{"compound": "CdAg4As2", "space_group": "R-3m, no. 166", "method": "DFT-PBEsol", "lattice constant a [Å]": 4.639, "lattice constant c [Å]": 20.30, "density [g/cm³]": 9.135, "mean distance to the nearest neighbour [Å]": 2.714}
{"compound": "Mg4Pt2Ag", "space_group": "R-3m, no. 166", "system": "biaxially strained by -0.8% in the (0001) plane", "method": "DFT-r2SCAN", "lattice constant a [Å]": 4.475, "lattice constant c [Å]": 21.52, "density [g/cm³]": 7.945, "mean distance to the nearest neighbour [Å]": 2.677, "shortest distance from Mg to its first shell of neighbours [Å]": 2.647, "longest distance from Mg to its first shell of neighbours [Å]": 3.412}
{"compound": "tetracobalt nitride", "space_group": "Pm-3m, no. 221", "system": "at 12 gigapascals", "method": "DFT-r2SCAN", "lattice constant a [Å]": 3.651, "density [g/cm³]": 8.520, "mean distance to the nearest neighbour [Å]": 1.977, "shortest distance from N to its first shell of neighbours [Å]": 1.826, "longest distance from N to its first shell of neighbours [Å]": 1.826, "change in volume [%]": -4.570, "measured": "Co4N (Pm-3m) at ambient pressure: a = 3.738 Å"}
{"compound": "Ba3Ga2Ge2", "space_group": "Immm", "method": "DFT-r2SCAN", "lattice constant a [Å]": 4.331, "lattice constant b [Å]": 5.089, "lattice constant c [Å]": 19.83}
{"compound": "VPtB", "space_group": "Cmcm", "method": "DFT-r2SCAN", "lattice constant a [Å]": 3.118, "lattice constant b [Å]": 14.71, "lattice constant c [Å]": 2.930, "density [g/cm³]": 12.70, "mean distance to the nearest neighbour [Å]": 2.079, "shortest distance between two atoms [Å]": 1.722}
{"compound": "alpha-cristobalite silica", "system": "biaxially strained by -0.5% in the (001) plane", "method": "DFT-HSE06", "lattice constant a [Å]": 5.051, "lattice constant c [Å]": 7.081, "density [g/cm³]": 2.209, "mean distance to the nearest neighbour [Å]": 1.609, "shortest distance from O to its first shell of neighbours [Å]": 1.609, "longest distance from O to its first shell of neighbours [Å]": 1.609, "measured": "unstrained SiO2 (cristobalite, P41212): density = 2.26 g/cm³ (X-ray density, phase in fly ash sintered at 1200 C, X-ray diffraction); unstrained SiO2 (low-cristobalite, P41212): a = 4.973, c = 6.95 Å (X-ray diffraction)"}
{"compound": "Mg2Cu", "space_group": "Fddd", "method": "PBE0", "lattice constant a [Å]": 5.278, "lattice constant b [Å]": 9.064, "lattice constant c [Å]": 18.279, "measured": "a = 9.07 Å (oF48, on the paper's own axes)"}
{"compound": "ilmenite NiTiO3", "space_group": "R-3", "method": "revTPSS", "lattice constant a [Å]": 5.034, "lattice constant c [Å]": 13.706, "measured": "a = 5.05, c = 13.85 Å (E2_2)"}
{"compound": "MgGeO3", "space_group": "Pbca", "system": "-2.25% biaxial strain in the (001) plane", "method": "DFT-HSE06", "lattice constant a [Å]": 5.233, "lattice constant b [Å]": 18.44, "lattice constant c [Å]": 9.156, "density [g/cm³]": 4.359, "mean distance to the nearest neighbour [Å]": 1.781, "shortest distance from O to its first shell of neighbours [Å]": 1.699, "measured": "MgGeO3 (Pbca): a = 18.815, b = 8.957, c = 5.343 Å (298 K, X-ray powder diffraction, on the paper's own axes); unstrained MgGeO3 (ilmenite, R-3): density = 4.97 g/cm³"}
{"compound": "TlAuSe", "space_group": "C2/m, no. 12", "method": "DFT-r2SCAN", "lattice constant a [Å]": 10.74, "lattice constant b [Å]": 6.724, "lattice constant c [Å]": 5.561}
{"compound": "A15 Cr3Ge", "system": "Ni on the Ge site (NiGe), substituted fraction x = 1/8", "method": "DFT-r2SCAN", "lattice constant a [Å]": 4.536, "mean distance from the doped site to its 12 nearest neighbours [Å]": 2.503, "change in volume per atom [%]": -0.706}
{"compound": "NaLi2Rh3S6", "space_group": "R-3, no. 148", "method": "DFT-HSE06", "lattice constant a [Å]": 6.159, "lattice constant c [Å]": 17.98, "density [g/cm³]": 4.537, "mean distance to the nearest neighbour [Å]": 2.455, "shortest distance from S to its first shell of neighbours [Å]": 2.367, "longest distance from S to its first shell of neighbours [Å]": 2.752}
{"compound": "roaldite (tetrairon nitride)", "method": "HSEsol", "lattice constant a [Å]": 3.776, "measured": "a = 3.795 Å"}
{"compound": "alunite (KAl3(SO4)2(OH)6)", "method": "DFT-HSE06", "lattice constant a [Å]": 7.000, "lattice constant c [Å]": 17.556, "measured": "a = 6.981, c = 17.331 Å (alunite, synthesized at 450 C, 105% of stoichiometric water)"}
{"compound": "silver aluminum sulfide", "space_group": "P3m1, no. 156", "method": "DFT-HSE06", "lattice constant a [Å]": 3.517, "lattice constant c [Å]": 6.853, "density [g/cm³]": 4.500, "mean distance to the nearest neighbour [Å]": 2.411, "shortest distance from S to its first shell of neighbours [Å]": 2.376, "longest distance from S to its first shell of neighbours [Å]": 2.712, "measured": "a = 3.5, c = 6.84 Å (diffraction); AgAlS2 (chalcopyrite, I-42d): density = 3.94 g/cm³"}
{"compound": "Sn3Te4", "space_group": "R-3m", "method": "r²SCAN+rVV10", "lattice constant a [Å]": 4.278, "lattice constant c [Å]": 42.30, "density [g/cm³]": 6.440, "mean distance to the nearest neighbour [Å]": 3.006}
{"compound": "CdO", "space_group": "Fm-3m", "method": "B3LYP", "lattice constant a [Å]": 4.763, "measured": "a = 4.7 Å"}
{"compound": "chalcopyrite CdGeAs2", "space_group": "I-42d", "method": "DFT-r2SCAN", "lattice constant a [Å]": 5.982, "lattice constant c [Å]": 11.297, "measured": "a = 5.943, c = 11.217 Å (chalcopyrite, 298 K)"}
{"compound": "cesium borohydride", "system": "(001)-cut slab, ~14 Å thick, indexed on the ordered crystal's axes", "method": "DFT-PBEsol", "lattice constant a [Å]": 5.099, "height between the outermost atoms [Å]": 12.21}
{"compound": "Lu3ScHfN4", "space_group": "Cm, no. 8", "method": "DFT-r2SCAN", "lattice constant a [Å]": 10.37, "lattice constant b [Å]": 4.703, "lattice constant c [Å]": 7.322, "density [g/cm³]": 10.52, "mean distance to the nearest neighbour [Å]": 2.227, "β of the conventional cell [°]": 134.7}
{"compound": "Zr2NbN3", "space_group": "P-3m1, no. 164", "method": "DFT-r2SCAN", "lattice constant a [Å]": 3.208, "lattice constant c [Å]": 7.801, "density [g/cm³]": 7.580, "mean distance to the nearest neighbour [Å]": 2.255}
{"compound": "manganese sulfide", "space_group": "Cmc2_1, no. 36", "system": "Sb on the S site (SbS), substituted fraction x = 1/16", "method": "DFT-PBEsol", "lattice constant a [Å]": 3.804, "lattice constant b [Å]": 6.359, "lattice constant c [Å]": 6.158, "mean distance from the doped site to its 4 nearest neighbours [Å]": 2.694, "change in volume per atom [%]": -3.562}
{"compound": "AuPS2", "space_group": "Pm", "method": "HSE06+D3", "lattice constant a [Å]": 5.495, "lattice constant b [Å]": 3.215, "lattice constant c [Å]": 5.540, "density [g/cm³]": 5.276, "mean distance to the nearest neighbour [Å]": 2.102, "β of the conventional cell [°]": 110.1}
{"compound": "ZrTa2C3", "space_group": "C2/c, no. 15", "method": "DFT-r2SCAN", "lattice constant a [Å]": 5.562, "lattice constant b [Å]": 9.624, "lattice constant c [Å]": 5.550, "density [g/cm³]": 11.60, "mean distance to the nearest neighbour [Å]": 2.240, "β of the conventional cell [°]": 109.5}
{"compound": "In3Ga3N2As4", "space_group": "Cm", "system": "C substituting for N, 1 in 6", "method": "DFT-r2SCAN", "lattice constant a [Å]": 6.762, "lattice constant b [Å]": 11.63, "lattice constant c [Å]": 6.767, "mean distance from the doped site to its nearest neighbour [Å]": 1.970, "change in volume per atom [%]": 0.278}
{"compound": "Ag3Cu", "space_group": "Pmm2, no. 25", "method": "DFT-r2SCAN", "lattice constant a [Å]": 2.853, "lattice constant b [Å]": 4.598, "lattice constant c [Å]": 4.869, "density [g/cm³]": 10.06, "mean distance to the nearest neighbour [Å]": 2.790}
{"compound": "calcite-type VBO3", "space_group": "R-3c", "method": "BEEF-vdW", "lattice constant a [Å]": 4.657, "lattice constant c [Å]": 14.736, "measured": "a = 4.573, c = 14.32 Å (diffraction)"}
{"compound": "low-pressure magnesium boron nitride", "system": "biaxially strained by -1% in the (0001) plane", "method": "DFT-HSE06", "lattice constant a [Å]": 3.495, "lattice constant c [Å]": 16.10, "density [g/cm³]": 2.452, "mean distance to the nearest neighbour [Å]": 1.733, "shortest distance from B to its first shell of neighbours [Å]": 1.336, "longest distance from B to its first shell of neighbours [Å]": 1.336, "measured": "Mg3BN3 (hexagonal, Mg3BN3(I), low-pressure phase, P63/mmc): density = 2.39 g/cm³; unstrained Mg3BN3 (P63/mmc): a = 3.545, c = 16.035 Å (diffraction)"}
{"compound": "antimony sulfobromide", "space_group": "Pnma, no. 62", "method": "r²SCAN-L", "lattice constant a [Å]": 8.489, "lattice constant b [Å]": 3.975, "lattice constant c [Å]": 10.032, "measured": "a = 8.26, b = 3.97, c = 9.79 Å (diffraction, on the paper's own axes)"}
{"compound": "yttrium orthovanadate", "space_group": "Cmcm, no. 63", "method": "DFT-r2SCAN", "lattice constant a [Å]": 5.781, "lattice constant b [Å]": 8.640, "lattice constant c [Å]": 7.165}
{"compound": "cubic potassium niobate", "method": "HSEsol", "lattice constant a [Å]": 3.956, "measured": "a = 4.02 Å (E2_1 (perovskite type), listed as cubic, diffraction)"}
{"compound": "potassium metasilicate", "space_group": "P2_1/c, no. 14", "method": "DFT-PBEsol", "lattice constant a [Å]": 6.244, "lattice constant b [Å]": 12.792, "lattice constant c [Å]": 15.686, "cell angle β [degrees]": 107.13}